crystal  symmetry  system  theory  remark  result  measured
Mg2SnS4  Pnma  interstitial S, in the growth that favours it most  r2SCAN with HSE06 band edges  further charges may be stable  formation energy with Fermi level at valence band top (charge +2) -0.44 eV; formation energy with Fermi level at valence band top (charge +1) 0.55 eV; formation energy with Fermi level at valence band top (charge 0) 1.45 eV; formation energy with Fermi level at valence band top (charge -1) 4.35 eV; formation energy with Fermi level at valence band top (charge -2) 7.36 eV  -
ScZr2Au6  C2/m  -  DFT (r2SCAN)  -  reflectance (450 nm) 47 %; reflectance (550 nm) 51 %; reflectance (633 nm) 51 %; reflectance (650 nm) 51 %  -
Zr$_3$Pd$_2$PtIn$_3$(11$\bar{2}$1) surface  P$\bar{6}$2m, #189  terminated by a half layer of Pt over 2 Pd  DFT (r2SCAN)  -  work function 4.02 eV  -
BeSi$_4$C$_4$  R3m, #160  -  HSE06 with spin-orbit coupling where it matters, averaged at 300 K, over all directions  -  mean hole mass in HSE06 0.63 mₑ  -
4H-carborundum  P6$_3$mc, #186  Si vacancy paired with substitutional B on the Si site  hybrid DFT (HSE06)  B_Si–v_Si(-4) may not be converged; B_Si–v_Si can rearrange into a lower defect  net spin moment (charge -4) 1 μB  -
CaCrF$_6$  Fm$\bar{3}$m, #225  -  r2SCAN+U  -  field gradient Vzz (Ca) 0.045 ×10²¹ V/m²; field gradient's asymmetry (Ca) 0.00; quadrupole coupling size (Ca) 0.044 MHz; highest NQR line (Ca) 0.009 MHz; field gradient Vzz (Cr) 10.8 ×10²¹ V/m²; field gradient's asymmetry (Cr) 0.00  -
Ca$_2$Cu$_2$In  Immm, #71  -  DFT (PBEsol)  -  calculated band gap 0.00 eV  -
Hf$_3$Pd$_4$Si$_4$  Immm, #71  -  DFT (r2SCAN)  -  bulk modulus 182 GPa  -
Rb$_4$KPu$_3$O$_{12}$  Im$\bar{3}$m, #229  -  DFT (r2SCAN)  -  net spin moment (with spin-orbit coupling) 2.76 μB per formula unit  -
germanium disulphide-II  -  -  PET-MAD-S 1.6 (machine-learned potential)  -  volume 24.3 Å³ per atom  volume = 22.88 Å³/atom (diffraction)
Y$_2$MgFe$_2$  Cmmm, #65  -  DFT (r2SCAN)  -  Curie temperature 1010 K; mean field temperature 1630 K; Curie Weiss temperature 1630 K; magnon bandwidth 795 meV  -
AgIn0.25As0.75Se2  R-3m  random alloy  DFT (r2SCAN)  The cell didn't keep the structure that is given, since it was strained by 4%, so its values are those of a distorted form  volume 23.3 Å³ per atom  -
2H-barium manganese trioxide  P6$_3$/mmc, #194  double counting: following, bands: pbesol, kelvin: 600  PBEsol+DMFT at 600 K with no U on the anions  -  magnetic ions' share of the states at the poorer edge of the gap by DMFT, taken as 0 if there is no gap or a wide band sets it 55 %  -
Zn7Ga6  R-3m  -  DFT (r2SCAN)  -  unscreened plasma energy of free electrons 7.85 eV; least unscreened plasma energy over polarisations 7.05 eV; lowest plasmon 13.11 eV; plasmonic quality −ε1/ε2 at 633 nm 2.1; sunlight absorbed by an opaque piece 12 %; daylight through a 10 nm film 10 %  -
ZnIn$_5$Se$_8$  F$\bar{4}$3m, #216  -  r2SCAN+rVV10  -  states at the Fermi level per eV per atom of its element (Zn 3d) 0.002; states at the Fermi level per eV per atom of its element (In 5s) 0.22; states at the Fermi level per eV per atom of its element (In 5p) 0.071; states at the Fermi level per eV per atom of its element (Se 4p) 0.12  -
NbCoAl$_2$  P4/mmm, #123  -  DFT (r2SCAN)  -  unscreened plasma energy of free electrons 4.31 eV; least unscreened plasma energy over polarisations 2.69 eV; lowest plasmon 19.03 eV; sunlight absorbed by an opaque piece 43 %; daylight through a 10 nm film 25 %; width of hyperbolic range 0.00 eV  -
Tl2TbScTe4  P2/m  -  r2SCAN+rVV10  -  volume 32.7 Å³ per atom  -
Mg2Zn2STe3  Pmm2  +3% uniaxial strain along [100]  DFT (PBEsol)  without LO-TO splitting  highest zone-center phonon 336 cm⁻¹  -
Y$_6$AuBr$_{10}$  P$\bar{1}$, #2  -  r2SCAN+rVV10  -  states at the Fermi level per eV per atom of its element (Y 4d) 0.76; states at the Fermi level per eV per atom of its element (Au 5d) 0.31; states at the Fermi level per eV per atom of its element (Br 4p) 0.030  -
MgMnI$_4$  C2/m, #12  -  r2SCAN+U+rVV10  -  volume 34.1 Å³ per atom  -
PtSnS(100) surface  Pca2$_1$, #29  15.3 Å slab  HSE12  -  surface ionization energy 5.07 eV  -
NaCl-type caesium fluoride  -  using the r²SCAN-relaxed structure  DFT (PBEsol)  on the structure from r²SCAN  electronic permittivity 2.39  electronic permittivity = 2.16
HfS2  Fd-3m  interstitial Hf, in the growth that favours it most  r2SCAN with HSE06 band edges  Its formation energy is below zero at every Fermi level, so either the crystal takes up this defect in bulk, or a competing phase that would limit it isn't listed  formation energy with Fermi level in mid gap -2.90 eV  -
helium  P6$_3$/mmc, #194  at a pressure of 1.5 GPa  HSE06+D3  -  calculated band gap 20.70 eV  -